rock-salt ScN (Fm-3m): calculated and measured properties

Lattice constant a. Measurements give 4.502 Å (rocksalt), 4.509 Å (diffraction) and 4.505 Å (NaCl type). Calculations give 4.522 Å with B3LYP, 4.466 Å with PBEsol, 4.487 Å with optB86b-vdW, 4.471 Å with PBE+D3, 4.427 Å with LDA, 4.442 Å with HSE06+D3, 4.488 Å with PBE0, 4.493 Å with r2SCANh, 4.511 Å with PBE, 4.517 Å with BEEF-vdW, 4.51 Å with r2SCAN, 4.5 Å with optB88-vdW, 4.489 Å with HSE06 and 4.485 Å with r2SCAN0.

Volume. In the lab it is 10.94 Å³/atom (diffraction), 11.46 Å³/atom (diffraction) and 11.39 Å³/atom (diffraction). Calculations give 11.3 Å³/atom with PBE0, 11.21 Å³/atom with MACE-MPA-0+D3(BJ) (machine-learned potential), 11.53 Å³/atom with PET-OMat-S (machine-learned potential), 11.22 Å³/atom with PET-OMat-S+D3(BJ) (machine-learned potential), 11.67 Å³/atom with revPBE, 11.62 Å³/atom with LAK, 11.56 Å³/atom with CHGNet 0.3.0 (machine-learned potential), 11.17 Å³/atom with AM05, 11.14 Å³/atom with PET-OMAD-S (machine-learned potential), 11.09 Å³/atom with PET-MAD-S 1.6+D3(BJ) (machine-learned potential), 11.51 Å³/atom with MACE-MPA-0 (a learned potential that was trained on PBE), at its own relaxed structure and not DFT's, 10.87 Å³/atom with LDA, 11.48 Å³/atom with PBE and 11.52 Å³/atom with MACE-MPA-0 (machine-learned potential).

Heat capacity at 300 K. Experiment gives 37 J/(mol K) (heat capacity) and 37.1 J/(mol K) (heat capacity, 298.15 K). Calculations give 37.5 J/(K mol ScN) with LDA, 38.1 J/(K mol ScN) with PBEsol, 38 J/(K mol ScN) with first-order quasi-harmonic phonons in HSE06 (with r2SCAN's k-mesh correction), 38.2 J/(K mol ScN) with r2SCAN, quasi-harmonic to first order, at constant pressure, with the electrons' part, if any, 38.4 J/(K mol ScN) with PBEsol, quasi-harmonic to first order, at constant pressure, with the electrons' part, if any, 37.96 J/(K mol ScN) with r2SCAN, 37.82 J/(K mol ScN) with PET-OMAD-S (machine-learned potential) and 38.78 J/(K mol ScN) with PBE.

Thermal expansion at 300 K. In the lab it is 8.4 10⁻⁶/K (face-centred cubic, 293 to 1343 K) and 8.1 10⁻⁶/K (Debye-Scherrer X-ray diffraction). Calculations give 7.639 10⁻⁶/K with PBEsol, 8.1 10⁻⁶/K with fully quasi-harmonic phonons in HSE06 (with r2SCAN's k-mesh correction), 7.8 10⁻⁶/K with first-order quasi-harmonic phonons in HSE06 (with r2SCAN's k-mesh correction), 7.902 10⁻⁶/K with PET-OMAD-S (machine-learned potential), 8.1 10⁻⁶/K with PBEsol, quasi-harmonic to first order, 7.045 10⁻⁶/K with LDA, 8 10⁻⁶/K with r2SCAN, quasi-harmonic to first order, 7.9 10⁻⁶/K with r2SCAN and 8.431 10⁻⁶/K with PBE.

Formation energy. In the lab it is -285 kJ/mol, or -1.48 eV/atom (formation enthalpy, 298 K), -284.5 kJ/mol, or -1.474 eV/atom (formation enthalpy, single crystal, 298 K) and -75 kcal/mol, or -1.63 eV/atom (formation enthalpy, 298 K). Calculations give -1.885 eV/atom with BEEF-vdW, with its ensemble's spread, -2.21 eV/atom with r2SCANh, -2.164 eV/atom with vdW-DF3-opt2, -2.07 eV/atom with the RPA on formation and cohesion (on PBE's orbitals), -2.1 eV/atom with the RPA on formation and cohesion (on r2SCAN's orbitals), -2.001 eV/atom with PW91, -2.323 eV/atom with LDA, -2.257 eV/atom with r2SCAN+rVV10, -2.182 eV/atom with r2SCAN, -2.157 eV/atom with PET-OMATPES (a learned potential that was trained on r2SCAN), at its own relaxed structure and not DFT's, -2.07 eV/atom with HSE06, -2.078 eV/atom with PBE0, -1.918 eV/atom with PBE and -2.094 eV/atom with PBEsol.

Direct gap. In the lab it is 2.1 eV (smallest direct gap, rock-salt). Calculations give 1.53 eV with LAK, 2.68 eV with PBE0, 1.29 eV with r2SCAN, 2.01 eV with HSE06, 1.27 eV with r2SCAN+D3, 1.22 eV with MS2, 2.37 eV with HSE12, 2.11 eV with GW (G0W0 from r2SCAN), 1.78 eV with GW (G0W0 from PBE), 2.42 eV with B3LYP, 1.77 eV with TASK, 1.94 eV with r2SCANh, 2.02 eV with HSE06+D3(BJ) and 1.04 eV with BLYP.